PBEsol run on lithium beryllium silicide (Li2BeSi) (space group F-43m) (remark: doubtful: two programs disagree under PBEsol) finished: Tr(κL)/3 at 300 K = 9.852 W m-1 K-1, average lattice thermal conductivity of the isotopically pure crystal at 300 K = 10.25 W m-1 K-1
PET-OMat-S (machine-learned potential) run on chalcostibite CuSbS2, uniaxial strain ε = -1% along [001] finished: Tr(κL)/3 at 300 K = 2.570 W m-1 K-1, average lattice thermal conductivity of the isotopically pure crystal at 300 K = 2.576 W m-1 K-1 [experimental value: unstrained CuSbS2 (Pnma): thermal conductivity = 1.5 W/(m K) (300 K)]
r2SCAN run on B2AsP (space group P3m1), (3+3) SL finished: Tr(κL)/3 at 300 K = 312.9 W m-1 K-1, in-plane (⊥ c) lattice thermal conductivity at 300 K = 421.9 W m-1 K-1, c-axis lattice thermal conductivity at 300 K = 94.95 W m-1 K-1, average lattice thermal conductivity of the isotopically pure crystal at 300 K = 337.0 W m-1 K-1
PET-MAD-S 1.6 (machine-learned potential) run on zircon-type BNbO4 finished: Tr(κL)/3 at 300 K = 36.13 W m-1 K-1, in-plane (⊥ c) lattice thermal conductivity at 300 K = 31.68 W m-1 K-1, c-axis lattice thermal conductivity at 300 K = 45.04 W m-1 K-1, average lattice thermal conductivity of the isotopically pure crystal at 300 K = 36.32 W m-1 K-1
PBEsol run on BN (space group F-43m) finished: Tr(κL)/3 at 300 K = 893.4 W m-1 K-1, average lattice thermal conductivity of the isotopically pure crystal at 300 K = 1891 W m-1 K-1 [experimental value: thermal conductivity = 6 W/(cm K) (cubic, polycrystal)]
PET-MAD-S 1.6 (machine-learned potential) run on GeSi2 (space group I41/amd), external pressure of 1.5 GPa finished: Tr(κL)/3 at 300 K = 68.08 W m-1 K-1, in-plane (⊥ c) lattice thermal conductivity at 300 K = 78.47 W m-1 K-1, c-axis lattice thermal conductivity at 300 K = 47.29 W m-1 K-1, average lattice thermal conductivity of the isotopically pure crystal at 300 K = 79.25 W m-1 K-1